Computed values

r2SCAN predicts that the (021) orthorhombic Y5Mg13Cu5 surface (Cmcm, No. 63) (Mg-terminated, with Mg and YMg2Cu beneath) has a work function of 3.28 eV.

r2SCAN predicts that monoclinic HfCu3Si2 (C2/m, No. 12) has an elastic constant (C44) of 70.8 GPa, an elastic constant (C55) of 79.7 GPa, an elastic constant (C66) of 88.0 GPa, an elastic constant (C15) of -29.8 GPa, an elastic constant (C25) of 8.9 GPa and an elastic constant (C35) of 14.8 GPa.

r2SCAN+U shifted to the HSE06 gap gives monoclinic Na6NiO4 (Cc, No. 9) a refractive index at 589 nm (at 15° from c) of 1.75, a refractive index at 589 nm (along b) of 1.82 and a refractive index at 589 nm (at 15° from a) of 1.88.

r2SCAN+rVV10 predicts that monoclinic Tl3CeAc2Te6 (C2/m, No. 12) has a magnetisation of 0.025 T.

r2SCAN+rVV10 gives rhombohedral IGZO(11-20) covered by rhombohedral scandium borate (10-11) a work of separation of 1.09 J/m², a shortest distance across of 1.98 Å and an interface dipole of 0.478 eV.

r2SCAN+rVV10 predicts that K3NaTh2Te6 (C2/m) has a field gradient Vzz (Na) of 0.48 ×10²¹ V/m², a field gradient's asymmetry (Na) of 0.10, a quadrupole coupling size (Na) of 1.21 MHz, a highest NQR line (Na) of 0.605 MHz, a field gradient Vzz (Th) of 7.65 ×10²¹ V/m² and a field gradient's asymmetry (Th) of 0.99.

r2SCAN with hybrid band edges predicts that amorphous Si0.8Tm0.2O1.9/silicon (remark: a learned potential made the glass; this method failed its lab check; 4f levels left out) has an electron barrier of 2.636 eV and a hole barrier of 4.652 eV.

r2SCAN with HSE06's shift gives 23.5In2O3–35.8HfO2–28.4ZnO–12.3SnO2 glass (mol%) (remark: a learned potential made the glass) a refractive index at 633 nm of 2.056.

r2SCAN gives orthorhombic LaCu3Zn2 (Cmmm, No. 65) a plasma frequency of 4.74 eV, a rms Fermi velocity of 5.26 ×10⁵ m/s, a resistivity times mean free path of 12.2 ×10⁻¹⁶ Ω m², a lowest plasma frequency of 4.18 eV, a highest plasma frequency of 5.63 eV and a resistivity times mean free path along best axis of 9.16 ×10⁻¹⁶ Ω m².

r2SCAN + spin-orbit coupling gives holes in Ba2Ge (Pnma) (remark: The undoped crystal's own electrons and holes change the coefficient by 10 μV/K or more up to 10¹⁸ per cm³ at 300 K, up to 10¹⁹ at 600 K and up to 10²⁰ at 900 K, and the second set's often at heavier doping and lower temperature too. Those values, of which some even have their sign reversed, hang on the gap, and on giving electrons and holes the same relaxation time. r2SCAN usually makes a gap too narrow. HSE06 gives these bands a gap of 0.33 eV) a Seebeck coefficient at 900 K (doping 1e+20 per cm³) of 216 μV/K and a Seebeck coefficient at 900 K (doping 1e+21 per cm³) of 136 μV/K.

r2SCAN predicts that monoclinic BaIn3Sn2 (C2/m, No. 12) has an elastic constant (C11) of 63.8 GPa, an elastic constant (C12) of 20.1 GPa, an elastic constant (C13) of 16.9 GPa, an elastic constant (C22) of 63.1 GPa, an elastic constant (C23) of 34.2 GPa and an elastic constant (C33) of 60.5 GPa.

HSE06 gives the (010) orthorhombic SrSnO3 surface (Pnma, No. 62) (SrO-terminated, with O beneath, from the bulk band edges) a surface electron affinity of 1.63 eV.

r2SCAN+U predicts that trigonal KMnNpO6 (P312, No. 149) has a field gradient Vzz (K) of -2.19 ×10²¹ V/m², a field gradient's asymmetry (K) of 0.00, a quadrupole coupling size (K) of 3.19 MHz, a highest NQR line (K) of 1.60 MHz, a field gradient Vzz (Mn) of -0.32 ×10²¹ V/m² and a field gradient's asymmetry (Mn) of 0.00.

HSE06 predicts that triclinic AuTe2S (P-1, No. 2) has a calculated band gap of 0.00 eV.

r2SCAN+rVV10 gives monoclinic C36H42Cr (C2, No. 5) an energy above hull of 158 meV/atom, a cohesive energy of 4.82 eV/atom and a density of 1.32 g/cm³.

HSE06 + spin-orbit coupling predicts that conduction-band electrons in monoclinic KAu(SO4)2 (C2/c, No. 15) (remark: The electrons are so heavy that they may hop rather than move in bands, which the calculation assumes) has a Seebeck coefficient at 600 K (doping 1e+18 per cm³) of -786 μV/K, a Seebeck coefficient at 600 K (doping 1e+19 per cm³) of -587 μV/K, a Seebeck coefficient at 600 K (doping 1e+20 per cm³) of -388 μV/K and a Seebeck coefficient at 600 K (doping 1e+21 per cm³) of -185 μV/K.

r2SCAN gives orthorhombic Y2B3C2 (Cmmm, No. 65) a volume of 12.1 Å³/atom. In experiments on it, the volume is 12.16 Å³/atom (diffraction).

r2SCAN predicts that tetragonal Hf2Ni2Ir2ZnAl (P-4m2, No. 115) has a plasma frequency of 4.88 eV, a rms Fermi velocity of 5.44 ×10⁵ m/s, a resistivity times mean free path of 11.5 ×10⁻¹⁶ Ω m², a lowest plasma frequency of 4.84 eV, a highest plasma frequency of 4.97 eV and a resistivity times mean free path along best axis of 11.2 ×10⁻¹⁶ Ω m².

HSE06 + spin-orbit coupling gives the In0.125Al0.6875Ga0.1875N–Ga0.1875Al0.8125N heterointerface on AlN(10−10) an electron barrier from the first layer into the second of 0.703 eV, a calculated first layer's gap of 3.904 eV and a calculated second layer's gap of 5.137 eV.

r2SCAN+rVV10 predicts that monoclinic Rb3NaU2S6 (C2/m, No. 12) has a calculated band gap with spin-orbit coupling of 0.13 eV.

revTPSS gives orthorhombic InTaO4 (Cmmm, No. 65) an energy of formation of -2.27 eV/atom.

HSE06 predicts that the (110) surface of VW2Si6 (I4/mmm) (4.5 Å film) has a density of states within about 0.2 eV of the Fermi level of 0.407 states/eV per atom.

r2SCAN + spin-orbit coupling gives tetragonal TbRhSi3 (I4mm, No. 107) (remark: The undoped crystal's own electrons and holes change the coefficient by 10 μV/K or more up to 10²¹ per cm³ at 300 K, up to 10²¹ at 600 K and up to 10²¹ at 900 K, and the second set's often at heavier doping and lower temperature too. Those values hang on the overlap, and on giving electrons and holes the same relaxation time. In the DFT code and without spin-orbit coupling, HSE06 gives these bands no gap) a undoped carriers of each sign (300 K) of 3.8e+21 per cm³, a undoped carriers of each sign (600 K) of 3.8e+21 per cm³ and a undoped carriers of each sign (900 K) of 3.8e+21 per cm³.

r2SCAN+rVV10 gives monoclinic C15H19AuClN3O (P2_1, No. 4) a quadrupole coupling size (Cl) of 29.5 MHz and a highest NQR line (Cl) of 14.7 MHz.

r2SCAN predicts that tetragonal BaCd3Sn4P8 (P-4, No. 81) has an electrons' distance to the next band at their edge of 0.97 eV, a holes' least distance to the next band, among the states near their edge of 0.00 eV, a hole mass in the lightest direction of 3.24 mₑ, a hole mass in the heaviest direction of 8.57 mₑ, a distance from the holes' edge to the other spin's of 0.00 eV and a holes' distance to the next band at their edge of 0.44 eV.

r2SCAN predicts that the (112) tetragonal BaPdIn2Sn surface (I4mm, No. 107) (Sn-terminated, with BaIn2 beneath) has a work function of 3.85 eV.

r2SCAN predicts that tetragonal Sr2CoScPO3 (P4/nmm, No. 129) has a bulk modulus of 106 GPa.

r2SCAN+U predicts that monoclinic CaNiNpO6 (C2/c, No. 15) has an energy above hull of 107 meV/atom, a density of 6.05 g/cm³ and a formation energy with spin-orbit coupling of -2.452 eV/atom.

TM gives Cr substituting for Hf in AlB2-type HfB2 (P6/mmm) (1 in 8) (remark: doubtful) a substitution energy of 3.15 eV.

HSE06 predicts that a silicon-on-beryllium antisite in orthorhombic BeSiN2 (Pna2_1, No. 33) (remark: further charges may be stable) has a transition level above valence band (+2/0) of 4.68 eV and a transition level below conduction band (+2/0) of 1.82 eV.

HSE06+D3 gives HP1-SiS2 (P2_1/c, No. 14) a lowest optical phonon at the zone centre (negative if imaginary) of 76.30 cm⁻¹.

r2SCAN gives tetragonal Ca2Pd4InSi3 (P-4m2, No. 115) a mean Bader charge (Ca) of 1.44 e, a mean Bader charge (Pd) of -0.97 e, a mean Bader charge (In) of 0.41 e and a mean Bader charge (Si) of 0.20 e.